DFT results

crystal, symmetry, functional, result, experiment
vanadium(IV) oxide (VO2), #2, r²SCAN+U, mean Bader atomic volume of vanadium 7.1 Å^3; mean Bader atomic volume of oxygen 13.2 Å^3, -
AgAlO2, P63/mmc, r²SCAN+rVV10, mean atomic volume 11 Å³/atom, volume = 11.09 Å³/atom (diffraction)